{"formula": "TiSi2O5", "sg": "P1", "xc": "r²SCAN+U", "calculated band gap [eV]": 0.38}
{"formula": "BaSe2S", "sg": "P-421m", "xc": "r²SCAN + SOC", "remark": "The undoped crystal's own electrons and holes change the coefficient by 10 μV/K or more up to 10¹⁸ per cm³ at 900 K, and the second set's often at heavier doping and lower temperature too. Those values hang on the gap, and on giving electrons and holes the same relaxation time. r2SCAN usually makes a gap too narrow. HSE06 gives these bands a gap of 1.86 eV", "undoped Seebeck coefficient with scattering by density of states (600 K) [μV/K]": -994, "undoped Seebeck coefficient with scattering by density of states (900 K) [μV/K]": -685}
{"formula": "Nb5Si3P", "sg": "P63/mcm", "xc": "r2SCAN", "energy of formation [eV/atom]": -0.69}
{"formula": "ZnMn2GaO6", "sg": "P1", "xc": "r²SCAN+U", "remark": "without LO-TO splitting", "top optical phonon [cm-1]": 657}
{"formula": "TlNpGeSe3", "sg": "P21/m", "xc": "r²SCAN+rVV10", "mean Bader basin volume (Tl) [Å³]": 31.6, "mean Bader basin volume (Np) [Å³]": 21.8, "mean Bader basin volume (Ge) [Å³]": 19.5, "mean Bader basin volume (Se) [Å³]": 33.9}
{"formula": "anticotunnite lithium oxide", "xc": "LDA", "volume [Å³/atom]": 7.5, "lab value": "Li2O (Fm-3m): volume 8.19 Å³/atom (diffraction)"}
{"formula": "NaCl-type ThGe(100)/orthorhombic PtSi(100) stack", "xc": "r²SCAN+rVV10", "work of separation [J/m²]": 2.33, "shortest distance across [Å]": 2.33, "contact potential [eV]": -1.34}
{"formula": "Y2Ge5", "sg": "Pmmn", "xc": "r2SCAN", "states at the Fermi level per eV per atom of its element (Y 4d)": 0.42, "states at the Fermi level per eV per atom of its element (Ge 4s)": 0.022, "states at the Fermi level per eV per atom of its element (Ge 4p)": 0.27}
{"formula": "SrIr2As2", "sg": "I4/mmm", "xc": "r2SCAN", "nearest neighbours (Ir–As) [Å]": 2.46, "nearest neighbours (Sr–As) [Å]": 3.32}
{"formula": "BaLaCuTeS2", "sg": "Cmcm", "xc": "r²SCAN+rVV10 and r²SCAN", "electron Frohlich coupling": 1.97, "electron polaron binding [meV]": 50, "electron polaron mass [m_e]": 1.1, "hole Frohlich coupling": 2.04, "hole polaron binding [meV]": 51, "hole polaron mass [m_e]": 1.1}
{"formula": "cadmium arsenate", "sg": "P21/c", "case": "interstitial H atom", "xc": "r²SCAN with HSE06 band edges", "transition level below conduction band (+1/0) [eV]": 0.04}
{"formula": "Ca3Cu2Au9", "sg": "Immm", "xc": "r2SCAN", "interband ε2 (3 eV)": 7.5, "interband ε2 (5 eV)": 4.9}
{"formula": "Hf3AlC4", "sg": "Pm-3m", "xc": "r2SCAN", "width of the hyperbolic range of photon energy [eV]": 0.00, "chroma C*": 6, "lightness L*": 70, "redness a*": 3, "yellowness b*": 5, "least plasma energy over polarisations [eV]": 4.63}
{"formula": "Mg3PdAg2", "sg": "P4/mmm", "xc": "r2SCAN", "interband ε2 (0.5 eV)": 60, "interband ε2 (0.75 eV)": 41, "interband ε2 (1 eV)": 14, "interband ε2 (1.25 eV)": 6.1, "interband ε2 (1.5 eV)": 4.1, "interband ε2 (2 eV)": 7.5}
{"formula": "Hg2CdSeS2", "sg": "Cmc21", "xc": "HSE06 + SOC", "undoped carriers of each sign (600 K) [per cm³]": 5.9e+15, "undoped carriers of each sign (900 K) [per cm³]": 1.6e+17}
{"formula": "Hg2GeO4", "sg": "Fddd", "case": "Ge vacancy defect", "xc": "HSE06", "remark": "further charges may be stable", "transition level above valence band (0/-2) [eV]": 2.25, "transition level below conduction band (0/-2) [eV]": 0.04}